Computed values

r2SCAN+rVV10 run on potassamide (KNH2) [P2_1/m] finished: vibrational entropy (50 K) = 8.0 J/(mol K), vibrational entropy (100 K) = 26.0 J/(mol K), vibrational entropy (200 K) = 58.4 J/(mol K), vibrational entropy (298 K) = 82.4 J/(mol K), vibrational entropy (600 K) = 131.6 J/(mol K), vibrational entropy (1000 K) = 171.6 J/(mol K)
r2SCAN+U run on FeNiO6Te [P4_2nm] finished: vibrational entropy (50 K) = 5.4 J/(mol K), vibrational entropy (100 K) = 27.9 J/(mol K), vibrational entropy (200 K) = 90.9 J/(mol K), vibrational entropy (298 K) = 150.3 J/(mol K), vibrational entropy (600 K) = 283.5 J/(mol K), vibrational entropy (1000 K) = 392.4 J/(mol K)
DFT (r2SCAN) run on Ba6Mg23 [Fm-3m] finished: vibrational entropy (50 K) = 130 J/(mol K), vibrational entropy (100 K) = 392 J/(mol K), vibrational entropy (200 K) = 800 J/(mol K), vibrational entropy (298 K) = 1070 J/(mol K), vibrational entropy (600 K) = 1563 J/(mol K), vibrational entropy (1000 K) = 1928 J/(mol K)
r2SCAN+U run on ZnNiFeF6 [P42nm] finished: vibrational entropy (50 K) = 12.6 J/(mol K), vibrational entropy (100 K) = 52.2 J/(mol K), vibrational entropy (200 K) = 141.3 J/(mol K), vibrational entropy (298 K) = 212.4 J/(mol K), vibrational entropy (600 K) = 356.4 J/(mol K), vibrational entropy (1000 K) = 468.0 J/(mol K)
r2SCAN+rVV10 run on AgCuGa2Se2Te2 [C2] finished: vibrational entropy (50 K) = 56.0 J/(mol K), vibrational entropy (100 K) = 134.4 J/(mol K), vibrational entropy (200 K) = 248.8 J/(mol K), vibrational entropy (298 K) = 324.0 J/(mol K), vibrational entropy (600 K) = 460.0 J/(mol K), vibrational entropy (1000 K) = 561.6 J/(mol K)
DFT (r2SCAN) run on Heusler Co2GeTi finished: vibrational entropy (50 K) = 4.0 J/(mol K), vibrational entropy (100 K) = 24.8 J/(mol K), vibrational entropy (200 K) = 71.6 J/(mol K), vibrational entropy (298 K) = 106.4 J/(mol K), vibrational entropy (600 K) = 172.8 J/(mol K), vibrational entropy (1000 K) = 222.8 J/(mol K)
r2SCAN+U run on double perovskite CoMnO6Y2 finished: vibrational entropy (50 K) = 8 J/(mol K), vibrational entropy (100 K) = 37 J/(mol K), vibrational entropy (200 K) = 114 J/(mol K), vibrational entropy (298 K) = 183 J/(mol K), vibrational entropy (600 K) = 335 J/(mol K), vibrational entropy (1000 K) = 457 J/(mol K)
DFT (r2SCAN) run on half-Heusler HfRhSb [F-43m] finished: vibrational entropy (50 K) = 9.0 J/(mol K), vibrational entropy (100 K) = 34.5 J/(mol K), vibrational entropy (200 K) = 76.2 J/(mol K), vibrational entropy (298 K) = 103.8 J/(mol K), vibrational entropy (600 K) = 154.8 J/(mol K), vibrational entropy (1000 K) = 192.9 J/(mol K)
DFT (r2SCAN) run on strontium pyroniobate (Sr2Nb2O7) [C2/m] finished: vibrational entropy (50 K) = 28 J/(mol K), vibrational entropy (100 K) = 80 J/(mol K), vibrational entropy (200 K) = 180 J/(mol K), vibrational entropy (298 K) = 260 J/(mol K), vibrational entropy (600 K) = 425 J/(mol K), vibrational entropy (1000 K) = 559 J/(mol K) [measured: Sr2Nb2O7 (Cmc21): standard entropy 238.5 J/(mol K) (298.15 K, relaxation calorimetry)]
r2SCAN+U run on Ni2CoTeO6 [R3] finished: vibrational entropy (50 K) = 7 J/(mol K), vibrational entropy (100 K) = 35 J/(mol K), vibrational entropy (200 K) = 108 J/(mol K), vibrational entropy (298 K) = 175 J/(mol K), vibrational entropy (600 K) = 324 J/(mol K), vibrational entropy (1000 K) = 445 J/(mol K)
DFT (r2SCAN) run on Pd3Rb2S4 [Fddd] finished: vibrational entropy (50 K) = 56.7 J/(mol K), vibrational entropy (100 K) = 130.5 J/(mol K), vibrational entropy (200 K) = 246.6 J/(mol K), vibrational entropy (298 K) = 326.7 J/(mol K), vibrational entropy (600 K) = 477.0 J/(mol K), vibrational entropy (1000 K) = 590.4 J/(mol K)
r2SCAN+rVV10 run on C12H6MnN2O4 [C2/c] finished: vibrational entropy (50 K) = 28 J/(mol K), vibrational entropy (100 K) = 82 J/(mol K), vibrational entropy (200 K) = 182 J/(mol K), vibrational entropy (298 K) = 270 J/(mol K), vibrational entropy (600 K) = 505 J/(mol K), vibrational entropy (1000 K) = 745 J/(mol K)